Computed values

Formula	Symmetry	Theory	Remark	Result	measured
rock-salt NaF	Fm-3m	PBEsol	-	longitudinal sound velocity 5.69 km/s; transverse sound velocity 3.36 km/s; characteristic Debye temperature Θ 477 K	longitudinal speed of sound 5.67 km/s (298 K), transverse speed of sound 3.323 km/s (NaCl structure, polycrystal, derived from elastic constants and density, VRH average), Debye temperature 492 K (cubic, single crystal)
Al0.42Ba0.34B0.24OxNy glass (N/(N+O) = 0.11)	-	r2SCAN+rVV10	a learned potential made the glass	longitudinal sound velocity 4.54 km/s; transverse sound velocity 2.43 km/s	-
Si0.62B0.38OxNy glass (N/(N+O) = 0.62)	-	r2SCAN+rVV10	a learned potential made the glass	longitudinal sound velocity 8.29 km/s; transverse sound velocity 4.74 km/s	-
Fe2As	P4/nmm	PBE	-	longitudinal sound velocity 4.80 km/s; transverse sound velocity 2.04 km/s; characteristic Debye temperature Θ 291 K	Debye temperature 296 K (polycrystal, calorimetric, low-temperature specific heat)
fluorite-type CoSi2	Fm-3m	PBE+D3	-	longitudinal sound velocity 7.57 km/s; transverse sound velocity 3.78 km/s; characteristic Debye temperature Θ 542 K	Debye temperature 520 K (calorimetric, low-temperature specific heat)
hcp Lu	-	r2SCAN+D4	-	longitudinal sound velocity 3.13 km/s; transverse sound velocity 1.92 km/s; characteristic Debye temperature Θ 205 K	longitudinal speed of sound 2.765 km/s (293 K), transverse speed of sound 1.574 km/s (293 K), Debye temperature 185 K (from elastic constants, at 0 K)
BaMn2As2	I4/mmm	BEEF-vdW	-	longitudinal sound velocity 3.77 km/s; transverse sound velocity 2.21 km/s; characteristic Debye temperature Θ 253 K	Debye temperature 246 K (tetragonal ThCr2Si2-type, calorimetric, low-temperature heat capacity)
B0.56La0.37Si0.07OxNy glass (N/(N+O) = 0.3)	-	r2SCAN+rVV10	a learned potential made the glass	longitudinal sound velocity 4.96 km/s; transverse sound velocity 2.41 km/s	-
LiSn2As2	R-3m	rVV10	-	longitudinal sound velocity 3.27 km/s; transverse sound velocity 1.75 km/s; characteristic Debye temperature Θ 192 K	-
TmNi2B2C	I4/mmm	RPBE	-	longitudinal sound velocity 5.82 km/s; transverse sound velocity 2.99 km/s; characteristic Debye temperature Θ 444 K	TmNi2B2C (phase not stated): Debye temperature 320 K (1.5 to 400 K, calorimetric, specific heat)
ZnTe	F-43m	r2SCAN+rVV10	-	longitudinal sound velocity 3.88 km/s; transverse sound velocity 2.10 km/s; characteristic Debye temperature Θ 227 K	longitudinal speed of sound 3.8 km/s (298 K), Debye temperature 215 K (zinc blende, effective value from Lamb-Mössbauer factor, 67Zn Mössbauer recoil-free fraction)
amorphous Si58Al15B14Sr13 oxynitride with 50% N	-	r2SCAN+rVV10	a learned potential made the glass	longitudinal sound velocity 7.06 km/s; transverse sound velocity 4.00 km/s	-